O9Se4Zn2 (space group #3) by r2SCAN+rVV10 -> formation energy from the elements -0.9 eV/atom
Hf2S6Zr (space group #148), two-dimensional (2D) nanosheet, 1 layer by DFT (LDA) -> cleaving energy 0.3 J m⁻²
Rb2PtF6 (space group P-3m1) by DFT (r2SCAN) -> crystal density 5.45 g/cm^3, E_compound − E_competing phases -73 meV/atom, atomization energy per atom 3.77 eV/atom
F3LiV (space group #148) by hybrid DFT (HSE06) -> computed E_gap 4.4 eV
CrLi4Mn3O8 (space group #166) by r2SCAN+rVV10 -> crystal density 4.39 g/cm^3, E_compound − E_competing phases 63 meV/atom, atomization energy per atom 4.94 eV/atom
CsSbZn (space group #129) by DFT-PBE -> formation energy from the elements -0.3 eV/atom
ScZrPCl2 (space group P3m1) by r2SCAN+rVV10 -> spectral bandwidth of optical hyperbolicity 1.34 eV, C* value in CIELAB colour space 12, lightness in CIE L*a*b* colour space 64, colour coordinate a* 2, CIELAB yellow-blue coordinate b* 12, lowest plasma energy Ep over electric-field directions 0.40 eV
cubic AsB, -1.2% biaxial strain in the (001) plane by DFT-PBEsol -> mean atomic volume 13 Å^3/atom [expt.: unstrained AsB (F-43m): volume = 13.63 Å³/atom (diffraction)]
ordered Zr0.5Ti0.5O2 (space group #11) by DFT-PBE -> minimum distance from O to its nearest neighbors 1.935 Å, largest O–ligand distance in the first coordination shell 2.160 Å
IrMnSi2Sr2 (space group #115) by DFT (r2SCAN) -> crystal density 5.40 g/cm^3, atomization energy per atom 4.49 eV/atom, total DOS at the Fermi energy 0.28 per eV per atom
ordered Ba0.5Sr0.5HfO3 (space group #44) by DFT (r2SCAN) -> crystal density 7.95 g/cm^3, E_compound − E_competing phases 13 meV/atom, atomization energy per atom 7.00 eV/atom
Ga3Pb2S2 (space group #166) by DFT (LDA) (remark: without LO-TO splitting) -> highest optical phonon frequency at Γ 207 cm-1